First-principles data

- Y4OsBr4 (C2/c): r2SCAN and r2SCAN+rVV10 electronic contribution to the dielectric constant 7.67, ionic permittivity 5.68, RI 2.77, birefringence Δn 0.528, optical reflectivity at photon energies below Eg 0.220, electronic polarizability αe 42.0 Å³ per formula unit
- CaO2SSn (P4mm): HSE06 electronic contribution to the dielectric constant 4.20, RI 2.05, birefringence Δn 0.158, optical reflectivity at photon energies below Eg 0.119, electronic polarizability αe 10.5 Å³ per formula unit
- AlMnO5Y (Pbam): r2SCAN+U and HSE06 electronic contribution to the dielectric constant 4.44, ionic permittivity 7.73, RI 2.11, birefringence Δn 0.212, optical reflectivity at photon energies below Eg 0.127, electronic polarizability αe 10.7 Å³ per formula unit
- GaCrSbO6 (P42nm): HSE06 electronic contribution to the dielectric constant 5.19, RI 2.28, birefringence Δn 0.066, optical reflectivity at photon energies below Eg 0.152, electronic polarizability αe 12.9 Å³ per formula unit
- CuLu2O4 (I4/mmm): r2SCAN and HSE06 electronic contribution to the dielectric constant 4.55, ionic permittivity 24.2, RI 2.13, birefringence Δn 0.278, optical reflectivity at photon energies below Eg 0.131, electronic polarizability αe 10.6 Å³ per formula unit
- ThSnI6 (P-31c): HSE06 electronic contribution to the dielectric constant 5.46, RI 2.34, birefringence Δn 0.046, optical reflectivity at photon energies below Eg 0.160, electronic polarizability αe 49.6 Å³ per formula unit
- AlFO4S (C2/c): HSE06 electronic contribution to the dielectric constant 2.37, RI 1.54, birefringence Δn 0.041, optical reflectivity at photon energies below Eg 0.045, electronic polarizability αe 5.72 Å³ per formula unit
- NdP3O9·3H2O (P-6): HSE06 electronic contribution to the dielectric constant 2.46, RI 1.57, birefringence Δn 0.048, optical reflectivity at photon energies below Eg 0.049, electronic polarizability αe 18.3 Å³ per formula unit
- Cr2K2O7 (C2/c): HSE06 electronic contribution to the dielectric constant 2.76, RI 1.66, birefringence Δn 0.094, optical reflectivity at photon energies below Eg 0.062, electronic polarizability αe 15.6 Å³ per formula unit [experimental value: Cr2K2O7 (P-1): refractive index 1.738 (single index listed)]
- SrGe2 (Pnma): r2SCAN electronic contribution to the dielectric constant 13.23, lowest optical phonon frequency at Γ 49 cm^-1, top of the phonon spectrum at Γ with the LO–TO correction applied 290 cm^-1, maximum principal static relative permittivity 21.8
- O2Sr (C2/c): HSE06 electronic contribution to the dielectric constant 2.96, RI 1.72, birefringence Δn 0.117, optical reflectivity at photon energies below Eg 0.070, electronic polarizability αe 4.14 Å³ per formula unit
- Bi2MoO6 (Cmce): r2SCAN (remark: has imaginary modes) electronic contribution to the dielectric constant 8.02, RI 2.83, birefringence Δn 0.284, optical reflectivity at photon energies below Eg 0.228, electronic polarizability αe 20.1 Å³ per formula unit, highest polar longitudinal optical phonon frequency 762 cm^-1
- C5H5Cs (Pnma): r2SCAN and r2SCAN+rVV10 electronic contribution to the dielectric constant 2.85, ionic permittivity 1.27, RI 1.69, birefringence Δn 0.044, optical reflectivity at photon energies below Eg 0.066, electronic polarizability αe 12.2 Å³ per formula unit
- FeGaO6Te (P-31c): HSE06 electronic contribution to the dielectric constant 4.52, RI 2.12, birefringence Δn 0.041, optical reflectivity at photon energies below Eg 0.130, electronic polarizability αe 12.3 Å³ per formula unit
- Cs2Er2O12SiW2 (P2_12_12_1): PBE0 electronic contribution to the dielectric constant 2.78
- LiSm2OsO6 (P21/c): HSE06 electronic contribution to the dielectric constant 4.62, RI 2.15, birefringence Δn 0.072, optical reflectivity at photon energies below Eg 0.133, electronic polarizability αe 15.5 Å³ per formula unit
- Y(HCO2)3 (R3m): HSE06 electronic contribution to the dielectric constant 2.86, RI 1.69, birefringence Δn 0.014, optical reflectivity at photon energies below Eg 0.066, electronic polarizability αe 11.2 Å³ per formula unit
- wurtzite BAs (P63mc): r2SCAN electronic contribution to the dielectric constant 9.15, ionic permittivity 0.06, RI 3.02, birefringence Δn 0.102, optical reflectivity at photon energies below Eg 0.253, electronic polarizability αe 4.77 Å³ per formula unit [experimental value: BAs (F-43m): refractive index 3.04 (at 908 nm, Fabry-Perot interference)]
- GeSi3O8 (P3221): HSE06 electronic contribution to the dielectric constant 2.45, RI 1.56, birefringence Δn 0.011, optical reflectivity at photon energies below Eg 0.048, electronic polarizability αe 12.0 Å³ per formula unit
- BaP3 (P2_1/c): HSE06 electronic contribution to the dielectric constant 8.41, RI 2.90, birefringence Δn 0.371, optical reflectivity at photon energies below Eg 0.237, electronic polarizability αe 17.0 Å³ per formula unit
- PS4Sr (P-1): r2SCAN and r2SCAN+rVV10 electronic contribution to the dielectric constant 4.56, ionic permittivity 3.48, RI 2.13, birefringence Δn 0.191, optical reflectivity at photon energies below Eg 0.131, electronic polarizability αe 19.3 Å³ per formula unit
- BaGeB2Se6 (P1): r2SCAN electronic contribution to the dielectric constant 6.81, ionic permittivity 4.85, RI 2.61, birefringence Δn 0.180, optical reflectivity at photon energies below Eg 0.199, electronic polarizability αe 36.8 Å³ per formula unit
- Tl2C2O4 (P21/c): HSE06 electronic contribution to the dielectric constant 3.70, RI 1.92, birefringence Δn 0.250, optical reflectivity at photon energies below Eg 0.100, electronic polarizability αe 14.6 Å³ per formula unit
- ThTi2O6 (C2/c): HSE06 electronic contribution to the dielectric constant 4.81, RI 2.19, birefringence Δn 0.191, optical reflectivity at photon energies below Eg 0.140, electronic polarizability αe 14.6 Å³ per formula unit